B1 Fe1 (P6̄m2, hexagonal), uniaxial [11̄00] strain of +0.75% / DFT-r2SCAN / volume per atom 8.1 Å3/atom; vs measured: unstrained B1 Fe1 (Pnma): volume = 8.23 Å³/atom (300 K, diffraction)
Ga2 Te4 Zn1 (I4̄2m, tetragonal) / r2SCAN+rVV10 / volume per atom 29.9 Å3/atom